DFT results

| crystal | space group | case | method | result | lab value |
|---|---|---|---|---|---|
| HgTlGaSnBr$_{4}$ | Cm | - | HSE06 | lowest optical phonon at the zone centre (negative if imaginary) -25.94 cm⁻¹ | - |
| nickeline (NiAs) | - | (0001) biaxial strain, ε = +2.25% | CHGNet 0.3.0 (machine-learned potential) | lowest optical phonon at the zone centre (negative if imaginary) 47.43 cm⁻¹ | - |
| β-Ga2O3 | C2/m | -1.6% uniaxial strain along [100] | GGA-PBEsol | lowest optical phonon at the zone centre (negative if imaginary) 104.8 cm⁻¹; mean lattice thermal conductivity at 300 K 15.84 W/(m K); mean lattice thermal conductivity at 300 K with a single isotope of each element 15.99 W/(m K) | unstrained Ga2O3 (β, C2/m): thermal conductivity = 21 W/(m K) |
| NaBaBi | P4/nmm | - | GGA-PBEsol | lowest optical phonon at the zone centre (negative if imaginary) 42.68 cm⁻¹; mean lattice thermal conductivity at 300 K 2.246 W/(m K); lattice thermal conductivity across the c axis at 300 K 2.516 W/(m K); lattice thermal conductivity along the c axis at 300 K 1.707 W/(m K); mean lattice thermal conductivity at 300 K with a single isotope of each element 2.249 W/(m K) | - |
| Sc2NbZn | P4/mmm | -3.6% biaxial strain in the (100) plane | GGA-PBEsol | lowest optical phonon at the zone centre (negative if imaginary) 117.3 cm⁻¹ | - |
| LiFeF$_{6}$ | R-3 | - | GGA-PBEsol | lowest optical phonon at the zone centre (negative if imaginary) 82.27 cm⁻¹ | - |
| In$_{3}$AsS$_{2}$Se$_{4}$ | Cm | - | r2SCAN+D3(BJ) | lowest optical phonon at the zone centre (negative if imaginary) 14.91 cm⁻¹ | - |
| Na$_{2}$Li$_{2}$SnO$_{4}$ | C2/m | [100] axis strained uniaxially by +1.5% | GGA-PBEsol | lowest optical phonon at the zone centre (negative if imaginary) 145.3 cm⁻¹; mean electronic relative permittivity 3.205; long-wavelength refractive index (mean over directions) 1.790 | - |
| CoPdNi$_{2}$ | R3m | +2.4% biaxial strain in (0001), no Poisson relaxation | GGA-PBEsol | lowest optical phonon at the zone centre (negative if imaginary) 77.44 cm⁻¹ | - |
| LaSc$_{2}$Ni | P4/mmm | - | PET-OMat-S (machine-learned potential) | lowest optical phonon at the zone centre (negative if imaginary) 74.82 cm⁻¹ | - |
| ScRhAuSn | I-4m2 | - | PET-OMat-S (machine-learned potential) | lowest optical phonon at the zone centre (negative if imaginary) 64.16 cm⁻¹ | - |
| MgHfPtZn | F-43m | at 15 GPa | SevenNet-l3i5 (machine-learned potential) | lowest optical phonon at the zone centre (negative if imaginary) 88.92 cm⁻¹ | - |
| L12 TaRh$_{3}$ | Pm-3m | [001] axis strained uniaxially by -1.2% | HISS+SOC | lowest optical phonon at the zone centre (negative if imaginary) 131.3 cm⁻¹ | - |
| C40 CrSi$_{2}$ | P6$_{2}$22 | (0001) biaxial strain, ε = -1% | GGA-PBEsol | lowest optical phonon at the zone centre (negative if imaginary) 207.5 cm⁻¹; mean lattice thermal conductivity at 300 K 28.64 W/(m K); lattice thermal conductivity across the c axis at 300 K 27.06 W/(m K); lattice thermal conductivity along the c axis at 300 K 31.82 W/(m K); mean lattice thermal conductivity at 300 K with a single isotope of each element 30.54 W/(m K) | unstrained CrSi2 (P6222): thermal conductivity = 6 W/(m K) (ceramic, 298 K, pressed and sintered), thermal conductivity = 10.5 W/(m K) (single crystal, in the basal plane, 300 K, less the electrons' part), thermal conductivity = 14.5 W/(m K) (single crystal, along c, 300 K, less the electrons' part) |
| TiIn | P4/mmm | fixed MnIn cell | r²SCAN | lowest optical phonon at the zone centre (negative if imaginary) 187.7 cm⁻¹ | - |
| ordered Mg$_{0.5}$Zn$_{0.5}$S$_{0.25}$Se$_{0.75}$ | P3m1 | [11-20] axis strained uniaxially by +2% | r²SCAN | lowest optical phonon at the zone centre (negative if imaginary) 40.30 cm⁻¹; mean electronic relative permittivity 5.067; long-wavelength refractive index (mean over directions) 2.251 | - |